First-principles data

- calcium manganese iron oxide Ca₃MnFe₂O₈ [#31]: r²SCAN energy of formation -2.50 eV per atom
- PbSb2O6-type SrSb₂O₆: PBEsol density 5.412 g/cm³, mean distance to the nearest neighbour 2.066 Å, lattice constant a 5.304 Å, lattice constant c 5.378 Å, mean distance from the Sr site to its 6 nearest neighbours 2.540 Å [experimental value: a = 5.272, c = 5.366 Å]
- potassium silver nitride K₃Ag₃N₂ [#166]: r²SCAN calculated Kane energy of the transition across the least direct gap 1.71 eV
- hcp Y [#194], +1.5% biaxial (112̄0) strain at constant perpendicular cell length: PBE calculated band gap 0.00 eV [experimental value: unstrained Y (α, P63/mmc): band gap 0 eV (a metal, no gap)]
- CuScOS [#129]: r²SCAN, of the electrons alone, at long wavelengths refractive index 2.784, birefringence 0.156
- intermetallic Ca₂Pd₂Zn [#71]: r²SCAN density 5.61 g/cm³, cohesive energy 3.47 eV/atom, states at Fermi level 0.40 per eV per atom
- aluminum sulfide AlS₄ [#141]: r²SCAN+rVV10 density 2.14 g/cm³, energy above competing phases 273 meV/atom, cohesive energy 3.57 eV/atom, states at Fermi level 0.36 per eV per atom
- intermetallic Ni₃Pd [#59], spin-polarized, FM: LDA density of states within about 0.2 eV of the Fermi level 2.061 states/eV per atom, spin polarisation near the Fermi level -81.21 %, largest spin moment on one atom 0.709 μB
- thorium cobalt boride ThCo₂B₂ [#139]: r²SCAN phonon-limited resistivity at 300 K along the best direction in r2SCAN 7.27 μΩ cm, ratio of the highest to the lowest resistivity by direction in r2SCAN 3.01, phonon-limited resistivity at 77 K by Ziman's formula in r2SCAN 1.89 μΩ cm, rise of the phonon-limited resistivity with temperature at 300 K in r2SCAN 0.399 % per K, Drude lifetime of the electrons at 300 K in r2SCAN 20.0 fs, plasma energy in r2SCAN 4.32 eV
- InAlO3 [P63/mmc]: HSE06 calculated band gap 4.06 eV
- calcium scandium oxide CaSc₂O₄ [#227], spin-paired calculation: r²SCAN energy of formation -3.67 eV per atom
- scandium gold germanide ScAuGe [#186]: r²SCAN+rVV10 width of the hyperbolic range of photon energy 0.00 eV, chroma C* 3, lightness L* 78, redness a* -1, yellowness b* -3, share of sunlight that a flat surface absorbs 49 %
- KLaSn2O6 [P4/mmm]: LAK calculated band gap 2.75 eV
- Fe₂OF₄·2H₂O [#64]: r²SCAN+U largest atomic moment 3.77 μB, magnetisation 0.00 T, lead of parallel spins over the best other order -244 meV per magnetic atom
- intermetallic GdAl [#63]: r²SCAN density 6.40 g/cm³, energy above competing phases 30 meV/atom, cohesive energy 4.25 eV/atom, states at Fermi level 0.38 per eV per atom [experimental value: GdAl (rhombic, Pbcm): density 6.374 g/cm³ (X-ray density)]
- rubidium lutetium chromium oxide Rb₃Lu₂CrO₆ [#12]: r²SCAN energy of formation -2.60 eV per atom